formula	space group	system	functional	remark	result	expt.
layered LiCoO2	R-3m	-	r²SCAN+U	-	modulus of elasticity in shear 105 GPa; elastic modulus (E) 260 GPa	shear modulus = 80 GPa (pulse-echo ultrasound), Young's modulus = 198 GPa (pulse-echo ultrasound)
arsenic in the (001) face of silicon at +4 percent strain with the gallium chemical potential set to Δμ = −1.1 eV	-	-	r²SCAN	-	surface energy γ 1.39 J m⁻²; average surface stress τ_avg 0.107 N/m; distance in chemical potential to a phase boundary 0.62 eV; E_segr -1.42 eV	-
Mg2MnNCl3	P3m1	-	r2SCAN	-	volumetric mass density 2.67 g/cc; crystal binding energy relative to isolated atoms 3.71 eV/atom; electronic density of states at the Fermi level N(EF) 0.035 per eV per atom	-
monoclinic ZnHg2F4	C2/c	-	r²SCAN+rVV10	-	computed lowest direct bandgap 2.38 eV	-
Hg2SiTe4	I-4	-	r²SCAN+rVV10	-	mean atomic volume 32.0 A^3/atom	-
orthorhombic Cu2Li2O3	Immm	-	r2SCAN	-	E_hull (compound itself excluded from the hull) 44 meV/atom	-
triclinic PbSnGe2Si2	P1	-	PET-MAD-S 1.6 (machine-learned potential)	-	formation energy referenced to the Ima2 phases of SnGeSi and PbGeSi 9.245 meV/atom	-
hexagonal BaKAs	P63/mmc	-	r2SCAN	-	computed VBM–CBM gap 0.95 eV	-
YNiRh2Si2	Imma	-	r²SCAN+rVV10	-	flat-surface solar absorptance 48 %; plasmonic figure of merit −ε′/ε″ at 633 nm 0.03; reflectance at 633 nm 54 %	-
trigonal La2S3	P-3m1	-	PBEsol	without LO-TO splitting	highest optical phonon frequency at Γ 267 cm-1	-
YGaN2	P3m1	-1.5% biaxial strain in the (11-20) plane	LDA	doubtful	hole effective mass (harmonic mean over directions) 2.131 mₑ	-
orthorhombic HTeO2F	P212121	-	r²SCAN+D4	-	volumetric mass density 4.66 g/cc; E_hull (compound itself excluded from the hull) 40 meV/atom	-
YTc2	P63/mmc	-	PBE	-	computed VBM–CBM gap 0.00 eV	-
rhombohedral WLaN3	R3c	-	r2SCAN	-	volumetric mass density 9.34 g/cc; crystal binding energy relative to isolated atoms 6.47 eV/atom	-
CrPd7C	I4mm	-	PBE	-	E_f 0.07 eV/atom	-
rhombohedral GaTlSe2	R-3m	NM calculation	PBE	-	E_f -0.42 eV/atom	-